r2SCAN predicts that LiSr3RhO6 (R-3c) has a magnetisation of 0.16 T and a spin polarisation at Fermi level of -100 %.

r2SCAN gives Sc₄Ag (C2/m) a magnetisation of 0.041 T and a spin polarisation at Fermi level of -6 %.

r2SCAN predicts that Lu₂Ni₃B₆ (Cmmm) has a magnetisation of 0.046 T and a spin polarisation at Fermi level of 10 %.

r2SCAN gives Zr₃FeIr₂ (Cmmm) a magnetisation of 0.15 T and a spin polarisation at Fermi level of 17 %.

r2SCAN predicts that Sc₁₂Co₆Si (Im3̄) has a magnetisation of 0.017 T and a spin polarisation at Fermi level of 16 %.

r2SCAN+U predicts that Ce2O2IBr (P4mm) has a magnetisation of 0.16 T.

r2SCAN gives CoPt₅ (Cmmm) a magnetisation of 0.47 T and a spin polarisation at Fermi level of -4 %.

r2SCAN+U+rVV10 gives NiF₄ (C2/m) a magnetisation of 0.38 T.

r2SCAN predicts that Ti₅VGa₃ (P6₃/mcm) has a magnetisation of 0.12 T and a spin polarisation at Fermi level of -10 %.

r2SCAN gives LuZrSb (I4/mmm) a magnetisation of 0.019 T and a spin polarisation at Fermi level of -11 %.

r2SCAN predicts that Ni₅Si (Cmmm) has a magnetisation of 0.35 T and a spin polarisation at Fermi level of -53 %.

r2SCAN gives Hf2Co12Si7 (P-6) a magnetisation of 0.25 T and a spin polarisation at Fermi level of 40 %.

r2SCAN+U+rVV10 predicts that YCrBr6 (C2) has a magnetisation of 0.14 T.

r2SCAN gives Hf₃Zr₂Co₂ (C2/m) a magnetisation of 0.13 T and a spin polarisation at Fermi level of -3 %.

r2SCAN+U predicts that Sr₈CuW₃O₁₈ (P1̄) has a magnetisation of 0.027 T.

r2SCAN gives quaternary Heusler MnCoRhSn a magnetisation of 1.04 T and a spin polarisation at Fermi level of 43 %. Measurements on it find a saturation moment per atom of 1.208 μB (5 K, SQUID magnetometry).

r2SCAN+U gives CsCaPuF6 (Imma) a magnetisation of 0.28 T.

r2SCAN+rVV10 gives Ag2RhBr6 (P-31m) a magnetisation of 0.043 T and a spin polarisation at Fermi level of -43 %.

r2SCAN gives Ti₂FeRu (P4/mmm) a magnetisation of 0.037 T and a spin polarisation at Fermi level of 29 %.

r2SCAN predicts that CaMg₁₄Co (Pm) has a magnetisation of 0.051 T and a spin polarisation at Fermi level of -1 %.

r2SCAN+U predicts that Sr₅Ca₃Co₆Fe₂O₂₄ (P1) has a magnetisation of 0.68 T and a spin polarisation at Fermi level of 100 %.

r2SCAN gives Zr₂FeNi₃ (R3̄m) a magnetisation of 0.34 T and a spin polarisation at Fermi level of -10 %.

r2SCAN predicts that BaPa₄O₁₀ (I4/mmm) has a magnetisation of 0.095 T and a spin polarisation at Fermi level of 62 %.

r2SCAN predicts that BaScV₂O₈ (P3̄m1) has a magnetisation of 0.059 T and a spin polarisation at Fermi level of -100 %.